First-principles data

| crystal | space group | case | theory | result | experiment |
|---|---|---|---|---|---|
| BaPt | P63/mmc, hexagonal | - | PBEsol, harmonic | ratio of the lowest phonon gap's upper edge to its lower (1 if there is no gap) by PBEsol 1; zero-point energy by PBEsol 14.8 meV per atom; vibrational entropy at 298 K by PBEsol 102.0 J/(mol K) | - |
| rock-salt ZrN | Fm-3m | - | PET-OMAD-S (machine-learned potential) | mean linear thermal expansion coefficient at 300 K 6.803 10⁻⁶/K; mean Grüneisen parameter at 300 K 1.769; heat capacity at constant pressure at 300 K 39.70 J/(mol K); entropy at 298.15 K 38.62 J/(mol K) | linear thermal expansion coefficient 7.2 10⁻⁶/K (cubic, 293 to 1273 K), heat capacity 40.44 J/(mol K) (298.15 K), standard entropy 9.23 cal/(mol K) (298 K) |
| InSb-I | - | - | GGA-PBEsol | mean linear thermal expansion coefficient at 300 K 5.376 10⁻⁶/K; mean Grüneisen parameter at 300 K 0.593; heat capacity at constant pressure at 300 K 48.50 J/(mol K); entropy at 298.15 K 88.84 J/(mol K) | linear thermal expansion coefficient 5.37 10⁻⁶/K (295 K), Grüneisen parameter 0.5 (298 K), heat capacity 49.5 J/(mol K) (298.15 K), standard entropy 86.2 J/(mol K) (zincblende, 298 K) |
| In2PN | P-4m2, tetragonal | - | PET-OMAD-S (machine-learned potential) | lowest optical phonon at the zone centre (negative if imaginary) 89.88 cm⁻¹; mean linear thermal expansion coefficient at 300 K 5.188 10⁻⁶/K; mean Grüneisen parameter at 300 K 0.795; heat capacity at constant pressure at 300 K 86.04 J/(mol K); entropy at 298.15 K 111.72 J/(mol K) | - |
| PbCl2 | Fm-3m, cubic | - | PBEsol, harmonic, at constant volume | harmonic heat capacity at 298 K by PBEsol 72.9 J/(mol K) | PbCl2 (Pnma): heat capacity 76.99 J/(mol K) (298 K) |
| CaNi2As2 | I4/mmm, tetragonal | element: Ni | PBEsol, harmonic | ratio of the lowest phonon gap's upper edge to its lower (1 if there is no gap) by PBEsol 1; zero-point energy by PBEsol 31.2 meV per atom; vibrational entropy at 298 K by PBEsol 168.0 J/(mol K); harmonic heat capacity at 298 K by PBEsol 117.0 J/(mol K); mean frequency of Ni's vibrations by PBEsol 159 cm⁻¹; root-mean-square displacement of Ni along one axis at 298 K by PBEsol 0.109 Å | - |
| rock salt LaTe | - | - | PET-OMAD-S (machine-learned potential) | mean linear thermal expansion coefficient at 300 K 6.979 10⁻⁶/K; mean Grüneisen parameter at 300 K 1.315; heat capacity at constant pressure at 300 K 49.36 J/(mol K); entropy at 298.15 K 97.24 J/(mol K) | linear thermal expansion coefficient 18 10⁻⁶/K (293 to 573 K, X-ray) |
| Tl3SbSe3 | R3m, rhombohedral | - | PBEsol, harmonic, at constant volume | harmonic heat capacity at 298 K by PBEsol 171.5 J/(mol K) | - |
| Cu4I3Br | P-43m | - | GGA-PBEsol | mean linear thermal expansion coefficient at 300 K 14.16 10⁻⁶/K; mean Grüneisen parameter at 300 K 1.318; heat capacity at constant pressure at 300 K 197.36 J/(mol K); entropy at 298.15 K 355.36 J/(mol K); birefringence (extraordinary less ordinary index) 0.000 | - |
| ordered InP0.5Sb0.5 | P-4m2, tetragonal | - | PET-OMAD-S (machine-learned potential) | lowest optical phonon at the zone centre (negative if imaginary) 49.19 cm⁻¹; mean linear thermal expansion coefficient at 300 K 6.643 10⁻⁶/K; mean Grüneisen parameter at 300 K 0.776; heat capacity at constant pressure at 300 K 47.28 J/(mol K); entropy at 298.15 K 77.72 J/(mol K) | - |
| fcc Ir | - | - | GGA-PBEsol | mean linear thermal expansion coefficient at 300 K 6.068 10⁻⁶/K; mean Grüneisen parameter at 300 K 2.464; heat capacity at constant pressure at 300 K 24.86 J/(mol K); entropy at 298.15 K 35.16 J/(mol K) | linear thermal expansion coefficient 6.5 10⁻⁶/K (fcc, 293 to 373 K), Grüneisen parameter 2.4 (close-packed), heat capacity 25.2 J/(mol K) (273 to 373 K, mean over 0-100 C), standard entropy 36 J/(mol K) (298 K) |
| Na2HfO3 | Immm, orthorhombic | - | r²SCAN, harmonic | ratio of the lowest phonon gap's upper edge to its lower (1 if there is no gap) by r2SCAN 1; zero-point energy by r2SCAN 58.9 meV per atom; vibrational entropy at 298 K by r2SCAN 123.0 J/(mol K); harmonic heat capacity at 298 K by r2SCAN 121.2 J/(mol K) | - |
| BaAl4 | Fmmm | - | PET-OMAD-S (machine-learned potential) | mean linear thermal expansion coefficient at 300 K 16.14 10⁻⁶/K; mean Grüneisen parameter at 300 K 1.429; heat capacity at constant pressure at 300 K 117.85 J/(mol K); entropy at 298.15 K 159.00 J/(mol K) | - |
| Cs2ZnSiS4 | C2, monoclinic | - | PBEsol, quasi-harmonic to first order, at constant pressure | heat capacity at constant pressure at 300 K by PBEsol 188.8 J/(mol K) | - |
| anti-CdCl2-type Cs2O | - | P = 3 GPa | PET-OMAD-S (machine-learned potential) | lowest optical phonon at the zone centre (negative if imaginary) 70.41 cm⁻¹; mean linear thermal expansion coefficient at 300 K 28.18 10⁻⁶/K; thermal expansion coefficient across the c axis at 300 K 77.63 10⁻⁶/K; thermal expansion coefficient along the c axis at 300 K -70.71 10⁻⁶/K; mean Grüneisen parameter at 300 K 1.572; heat capacity at constant pressure at 300 K 74.64 J/(mol K) | Cs2O (R-3m) at ambient pressure: heat capacity 76 J/(mol K) (298 K) |
| CsRbI2 | P4/mmm | - | GGA-PBEsol | mean linear thermal expansion coefficient at 300 K 41.69 10⁻⁶/K; mean Grüneisen parameter at 300 K 1.657; heat capacity at constant pressure at 300 K 105.40 J/(mol K); entropy at 298.15 K 247.08 J/(mol K) | - |
| CrCuB | Cmcm, orthorhombic | - | r²SCAN, harmonic, at constant volume | harmonic heat capacity at 298 K by r2SCAN 57.6 J/(mol K) | - |
| Zr2MoAl | Fm-3m, cubic | - | PET-OMAD, quasi-harmonic to first order, at constant pressure (on a structure that the potential relaxed and DFT didn't) | heat capacity at constant pressure at 300 K by a learned potential 94.0 J/(mol K) | - |
| Na2Li2Ag2Se3 | I4mm | temperature: 300 | PET-MAD, anharmonic (SCPH), at 300 K, on a structure that the potential relaxed and DFT didn't | volume at 300 K by SCPH in a learned potential 21.27 Å³ per atom; vibrational entropy at 300 K by SCPH in a learned potential 342.9 J/(mol K) | - |
| YB2C2 | Pbam, orthorhombic | - | PBEsol, quasi-harmonic to first order, at constant pressure, with the electrons' part, if any | heat capacity at constant pressure at 300 K by PBEsol 70.5 J/(mol K) | - |
| CsBiOSe | P4/nmm, tetragonal | - | PBEsol, harmonic | ratio of the lowest phonon gap's upper edge to its lower by PBEsol (1 if there is no gap) 1.08; zero-point energy by PBEsol 25.1 meV per atom; vibrational entropy at 298 K by PBEsol 182.0 J/(mol K); harmonic heat capacity at 298 K by PBEsol 94.0 J/(mol K) | - |
| TaVH4 | P4/mmm | element: H | PET-OMat, harmonic, on a structure that the potential relaxed and DFT didn't | ratio of the lowest phonon gap's upper edge to its lower (1 if there is no gap) by a learned potential 4.58; zero-point energy by a learned potential 165.7 meV per atom; vibrational entropy at 298 K by a learned potential 72.0 J/(mol K); mean frequency of H's vibrations by a learned potential 1256 cm⁻¹; mean force constant of H by a learned potential 94 N/m; root-mean-square displacement of H along one axis at 0 K by a learned potential 0.1179 Å | - |
| AgZnIn4 | I422 | - | PET-OMAD, quasi-harmonic to first order, at constant pressure, on a structure that the potential relaxed and DFT didn't | heat capacity at constant pressure at 300 K by a learned potential 160.8 J/(mol K) | - |
| ordered In0.5Al0.5N | R3m, rhombohedral | - | PET-OMAD-S (machine-learned potential) | lowest optical phonon at the zone centre (negative if imaginary) 133.5 cm⁻¹; mean linear thermal expansion coefficient at 300 K 3.970 10⁻⁶/K; thermal expansion coefficient across the c axis at 300 K 5.022 10⁻⁶/K; thermal expansion coefficient along the c axis at 300 K 1.866 10⁻⁶/K; mean Grüneisen parameter at 300 K 0.822; heat capacity at constant pressure at 300 K 35.74 J/(mol K) | - |
| defect chalcopyrite HgAl2Se4 | I-4, tetragonal | - | PET-OMAD-S (machine-learned potential) | lowest optical phonon at the zone centre (negative if imaginary) 48.05 cm⁻¹; mean linear thermal expansion coefficient at 300 K 9.938 10⁻⁶/K; mean Grüneisen parameter at 300 K 0.696; heat capacity at constant pressure at 300 K 162.19 J/(mol K); entropy at 298.15 K 257.25 J/(mol K) | - |
| IrRhAl2 | P4/mmm, tetragonal | - | GGA-PBEsol | mean linear thermal expansion coefficient at 300 K 8.192 10⁻⁶/K; mean Grüneisen parameter at 300 K 2.007; heat capacity at constant pressure at 300 K 91.00 J/(mol K); entropy at 298.15 K 104.56 J/(mol K) | - |
| Ni3Pt3SnTe2 | I4mm | - | a learned potential, harmonic, on a structure that the potential relaxed and DFT didn't | ratio of the lowest phonon gap's upper edge to its lower (1 if there is no gap) by a learned potential 1; zero-point energy by a learned potential 24.9 meV per atom; vibrational entropy at 298 K by a learned potential 350.1 J/(mol K) | - |
| chalcopyrite CuAlSe2 | - | - | PET-OMAD-S (machine-learned potential) | lowest optical phonon at the zone centre (negative if imaginary) 59.13 cm⁻¹; mean linear thermal expansion coefficient at 300 K 6.814 10⁻⁶/K; mean Grüneisen parameter at 300 K 0.799; heat capacity at constant pressure at 300 K 92.48 J/(mol K); entropy at 298.15 K 136.96 J/(mol K) | - |
| Li2ZrN2 | P-3m1 | - | PBEsol, harmonic, at constant volume | harmonic heat capacity at 298 K by PBEsol 89.0 J/(mol K) | - |
| KBiF6 | R-3, rhombohedral | - | r²SCAN, harmonic | ratio of the lowest phonon gap's upper edge to its lower (1 if there is no gap) by r2SCAN 1.11; zero-point energy by r2SCAN 44.6 meV per atom; vibrational entropy at 298 K by r2SCAN 252.0 J/(mol K) | - |
| LaRe4Ge2 | Cmmm, orthorhombic | element: Ge | a learned potential, harmonic, on a structure that the potential relaxed and DFT didn't | ratio of the lowest phonon gap's upper edge to its lower (1 if there is no gap) by a learned potential 1; zero-point energy by a learned potential 30.0 meV per atom; vibrational entropy at 298 K by a learned potential 235.2 J/(mol K); mean frequency of Ge's vibrations by a learned potential 200 cm⁻¹; root-mean-square displacement of Ge along one axis at 298 K by a learned potential 0.062 Å | - |
| β-Li3N | P63/mmc | - | GGA-PBEsol | lowest optical phonon at the zone centre (negative if imaginary) 234.0 cm⁻¹; mean linear thermal expansion coefficient at 300 K 26.31 10⁻⁶/K; thermal expansion coefficient across the c axis at 300 K 28.88 10⁻⁶/K; thermal expansion coefficient along the c axis at 300 K 21.17 10⁻⁶/K; mean Grüneisen parameter at 300 K 1.548; heat capacity at constant pressure at 300 K 74.48 J/(mol K) | Li3N (C32, P6/mmm): heat capacity 77.74 J/(mol K) (298 K) |